Calculated properties

Mg<sub>2</sub>PbBi<sub>2</sub> (P-3m1) | r²SCAN+rVV10 | average volume per atom: 30.7 A^3/atom
ordered In<sub>0.5</sub>Al<sub>0.5</sub>P<sub>0.5</sub>As<sub>0.5</sub> (Pmm2), +3% uniaxial strain parallel to [001] | PBEsol | average volume per atom: 24.3 A^3/atom
SnZnS<sub>2</sub> (P-3m1) | PET-OMat-S (machine-learned potential) | average volume per atom: 20.8 A^3/atom
Sr<sub>2</sub>GaNbO<sub>6</sub> (I4/m) | r2SCAN | average volume per atom: 12.3 A^3/atom
ordered In<sub>0.6</sub>Al<sub>0.4</sub>P<sub>0.2</sub>Sb<sub>0.8</sub> (C2) | HSE06 | average volume per atom: 30.4 A^3/atom
Ti<sub>3</sub>Pd<sub>5</sub> (P4/mmm) | vdW-DF3-opt1 | average volume per atom: 15.2 A^3/atom
C12H11Br2NO2 (P-1) | r²SCAN+rVV10 | average volume per atom: 10.5 A^3/atom
Y5Sc3Se8 (R-3m) | r2SCAN | average volume per atom: 22.6 A^3/atom
Rh<sub>4</sub>Zn<sub>3</sub>Sn (I4/mmm) | PBEsol | average volume per atom: 13.9 A^3/atom
ZrFe<sub>6</sub>Ge<sub>6</sub> (P6/mmm) | r2SCAN | average volume per atom: 13.9 A^3/atom [experimental value: volume = 13.59 Å³/atom (diffraction)]
ZnCu2SiS4 (Pmn21) | SevenNet-l3i5 (machine-learned potential) | average volume per atom: 18.3 A^3/atom [experimental value: volume = 18.26 Å³/atom (296 K, diffraction)]
Cu3SbTe2Br2 (Pmma) | HSE06+D3 | average volume per atom: 25.1 A^3/atom